r²SCAN+D3 run on rhombohedral BiI3 (R-3) finished: enthalpy of formation = -0.52 eV atom⁻¹ [measured: formation enthalpy -150 kJ/mol (298 K)]
r2SCAN run on Sc3ZrGa12 (P4/mmm) finished: worst-axis resistivity scaling figure of merit ρ0 × λ = 12.5 ×10⁻¹⁶ Ω m²
HSEsol run on MgCdGe2As4 (I-4) finished: theoretical bandgap = 1.12 eV
r2SCAN run on Ag5Se2F2 (C2/m) finished: enthalpy of formation = -0.60 eV atom⁻¹
HSE06 run on Zn3O(SO4)2 (P21/m), interstitial Cu finished: (2+/+) charge transition level above the VBM = 1.98 eV, (2+/+) charge transition level below the CBM = 3.64 eV, (+/-) charge transition level above the VBM = 4.45 eV, (+/-) charge transition level below the CBM = 1.17 eV
r²SCAN+rVV10 run on BaCaMgAs2 (Cmc21) finished: C11 = 99.9 GPa, C12 = 37.6 GPa, C13 = 23.2 GPa, C22 = 86.9 GPa, C23 = 25.0 GPa, C33 = 62.5 GPa
r²SCAN+U run on CaVF4 (I41md) finished: average Bader volume per Ca atom = 11.7 Å3, average Bader volume per V atom = 10.9 Å3, average Bader volume per F atom = 15.5 Å3
PBEsol run on kesterite Cu2ZnSnSe4, +1% biaxial strain in the (001) plane (remark: without LO-TO splitting) finished: highest phonon wavenumber at q = 0 (without LO–TO splitting) = 219 cm⁻¹ [measured: unstrained Cu2ZnSnSe4 (I-4): highest zone-centre phonon 236 cm⁻¹ (powder, Raman)]